{"formula": "Nb4VC5", "sg": "C2/m", "case": "(110) surface, 8.8 Å film", "xc": "MACE-MPA-0 (machine-learned potential)", "surface energy [J m-2]": 2.54}
{"formula": "InIrO4", "sg": "P21/c", "xc": "r2SCAN meta-GGA", "average Bader volume per In atom [Å3]": 11.8, "average Bader volume per Ir atom [Å3]": 11.5, "average Bader volume per O atom [Å3]": 11.8}
{"formula": "CaCu2O3", "sg": "Pmmn", "case": "+0.5% biaxial strain in the (001) plane", "xc": "r2SCAN meta-GGA", "lattice constant a [angstrom]": 4.094, "unit-cell parameter b [angstrom]": 10.17, "cell parameter along the c axis [angstrom]": 3.528, "mass density [g/cm3]": 4.864, "mean nearest-neighbour (NN) spacing [angstrom]": 1.927, "shortest center-to-vertex distance in the O coordination polyhedron [angstrom]": 1.855, "measured": "CaCu2O3 (Pmmn): a = 9.946, b = 4.079, c = 3.46 Å (on the paper's own axes)"}
{"formula": "KLaZrO4(001) slab", "sg": "P4/nmm", "xc": "r²SCAN+rVV10", "surface electron affinity (semilocal DFT) [eV]": 0.40, "E_vac − E_VBM (semilocal DFT) [eV]": 4.27}
{"formula": "Mg4Hg11VS16", "sg": "Fmm2", "xc": "r²SCAN+rVV10", "enthalpy of formation [eV per atom]": -0.59}
{"formula": "amorphous Al59Mg41 oxide", "xc": "r²SCAN+rVV10", "remark": "a learned potential made the glass", "ρ [g/cm3]": 3.010, "Young's modulus E [GPa]": 143.207, "mean cation coordination number": 4.561, "average bond length [angstrom]": 1.895, "per-atom formation energy [eV per atom]": -3.123}
{"formula": "Rb2Hf6O13", "sg": "C2/m", "xc": "r2SCAN meta-GGA", "enthalpy of formation [eV per atom]": -3.49}
{"formula": "MgZnCd3Te5", "sg": "P1", "xc": "PET-OMat-S (machine-learned potential)", "enthalpy of formation [eV per atom]": -0.55}
{"formula": "Sr3Mg4Ga4", "sg": "Immm", "xc": "r2SCAN meta-GGA", "compression modulus [GPa]": 39}
{"formula": "BiP4O12", "sg": "C2/c", "xc": "r2SCAN meta-GGA", "average vibrational frequency of the bismuth atoms [cm-1]": 103, "average vibrational frequency of the phosphorus atoms [cm-1]": 603, "average vibrational frequency of the oxygen atoms [cm-1]": 511}
{"formula": "VRu5Ga4", "sg": "P4/mmm", "xc": "r2SCAN meta-GGA", "electric field gradient (EFG) Vzz at vanadium nuclei [×10²¹ V/m²]": 1.87, "η of the EFG at V": 0.00, "magnitude of the V quadrupole coupling constant [MHz]": 2.35, "highest zero-field quadrupole resonance frequency of the V nuclei [MHz]": 0.505}
{"formula": "CaNiCuP2", "sg": "I-4m2", "xc": "r2SCAN meta-GGA", "atomic volume [A^3/atom]": 14.6}
{"formula": "PtBe5", "sg": "F-43m", "xc": "r2SCAN meta-GGA", "remark": "signs depend on the cell's orientation", "d14 coefficient [pC/N]": 1.0}
{"formula": "TiPt4In", "sg": "Cmcm", "xc": "r2SCAN meta-GGA", "interband ε2 at 3 eV": 22, "interband ε2 at 5 eV": 6.7}
{"formula": "double perovskite LiLa2IrO6", "xc": "r2SCAN meta-GGA", "mass density [g/cm3]": 7.73, "formation energy ΔEcp relative to the most competing phases [meV/atom]": -37, "cohesive energy per atom [eV per atom]": 5.93}
{"formula": "MgBi4O8", "sg": "P-1", "xc": "MACE-MPA-0 (machine-learned potential)", "enthalpy of formation [eV per atom]": -1.47}
{"formula": "Sr2PbSnSe4", "sg": "P2/m", "xc": "r²SCAN+rVV10", "electron density-of-states effective mass [m_e]": 0.29, "Nc at 300 K [cm⁻³]": 3.8e+18, "energy offset of the second conduction band from the first [eV]": 0.83, "hole mass [m_e]": 0.43, "density of states effective mass of holes [m_e]": 0.40, "NV (300 K) [cm⁻³]": 6.2e+18}
{"formula": "KCaAsS4", "sg": "P21/m", "xc": "r²SCAN+rVV10", "formation energy relative to the convex hull [meV/atom]": 0.0, "cohesive energy per atom [eV per atom]": 3.81, "mass density [g/cm3]": 2.64}
{"formula": "Zr3IrRh2Zn3", "sg": "P-62m", "xc": "PET-OMAD-S (machine-learned potential)", "second-order elastic constant C44 [GPa]": 67.17, "Poisson's ratio (Voigt–Reuss–Hill average)": 0.358, "longitudinal wave velocity of the polycrystalline aggregate [km s⁻¹]": 4.648, "aggregate shear-wave velocity VS [km s⁻¹]": 2.186, "elastic Debye temperature θD [K]": 288.8}
{"formula": "AcRhF7", "sg": "P21", "xc": "r2SCAN meta-GGA", "max. atomic-sphere spin moment ms [μB]": 0.57, "stabilization energy of the best altermagnetic state over the best competing magnetic state [meV per magnetic atom]": -3.6}
{"formula": "zinc-blende GaAs", "sg": "F-43m", "case": "hole-type charge carriers", "xc": "r²SCAN+SOC", "remark": "The undoped crystal's own electrons and holes change the coefficient by 10 μV/K or more up to 10¹⁸ per cm³ at 900 K, and the second set's often at heavier doping and lower temperature too. Those values hang on the gap, and on giving electrons and holes the same relaxation time. r2SCAN usually makes a gap too narrow. HSE06 gives these bands a gap of 1.26 eV", "Seebeck coefficient at 600 K and a carrier concentration of 1e+18 cm⁻³ [μV/K]": 548, "Seebeck coefficient at 600 K and a carrier concentration of 1e+19 cm⁻³ [μV/K]": 353, "Seebeck coefficient at 600 K and a carrier concentration of 1e+20 cm⁻³ [μV/K]": 180, "Seebeck coefficient at 600 K and a carrier concentration of 1e+21 cm⁻³ [μV/K]": 74}
{"formula": "Cr4GeTe8", "sg": "F-43m", "xc": "r²SCAN+rVV10", "site-projected magnetic moment of Cr [μB]": 3.10}
{"formula": "BaSn2", "sg": "Fd-3m", "xc": "r2SCAN meta-GGA", "density of states at the Fermi level [per eV per atom]": 0.53}
{"formula": "delafossite AgInO2", "sg": "R-3m", "case": "Sb substituting for Ag, 1 in 7", "xc": "PET-OMat-S+D3(BJ) (machine-learned potential)", "ΔE_sub [eV]": 0.11}
{"formula": "MnPtS4", "sg": "C2/m", "case": "at T = 600 K", "xc": "r²SCAN+rVV10", "frequency at 50% cumulative lattice thermal conductivity [cm-1]": 81, "frequency at 90% cumulative lattice thermal conductivity [cm-1]": 140}
{"formula": "Nb2AuB2", "sg": "Cmmm", "xc": "r2SCAN meta-GGA", "Nb 4d PDOS per atom integrated over occupied states": 4.2, "DOS-weighted average of E − EF over occupied Nb 4d states [eV]": -3.24, "Au 5d PDOS per atom integrated over occupied states": 9.5, "DOS-weighted average of E − EF over occupied Au 5d states [eV]": -5.15, "B 2p PDOS per atom integrated over occupied states": 2.5, "DOS-weighted average of E − EF over occupied B 2p states [eV]": -5.01}
{"formula": "Co3Pb", "sg": "Cmcm", "xc": "PBEsol+DMFT", "largest long-lived d-shell local moment in the paramagnetic state [μB]": 0.949, "maximum short-time (τ = 0) d-shell moment [μB]": 1.639, "m*/m_band": 2.329}
{"formula": "GaAl2N3", "sg": "I4/mmm", "case": "under biaxial strain of -2.4% in the (001) plane", "xc": "DFT (PBEsol)", "remark": "doubtful", "c-axis κ_lat at 300 K [W/m·K]": 20.97}
{"formula": "OII-HfO2", "xc": "r2SCAN meta-GGA", "compression modulus [GPa]": 251, "measured": "bulk modulus 340 GPa (PbCl2 type)"}
{"formula": "Cu2MgSiSe2S2", "sg": "C2", "xc": "r2SCAN meta-GGA", "mean on-site interatomic force constant (IFC) for Cu [N/m]": 63, "mean on-site interatomic force constant (IFC) for Mg [N/m]": 94, "mean on-site interatomic force constant (IFC) for Si [N/m]": 254, "mean on-site interatomic force constant (IFC) for Se [N/m]": 149, "mean on-site interatomic force constant (IFC) for S [N/m]": 165}
{"formula": "Sr2MgCdSb2Te(01-15) slab", "sg": "R3m", "xc": "r²SCAN+rVV10", "surface energy [J m-2]": 0.48}
{"formula": "Cu/GaAs(001) Schottky contact", "xc": "r2SCAN meta-GGA", "interfacial energy [J m-2]": 1.27}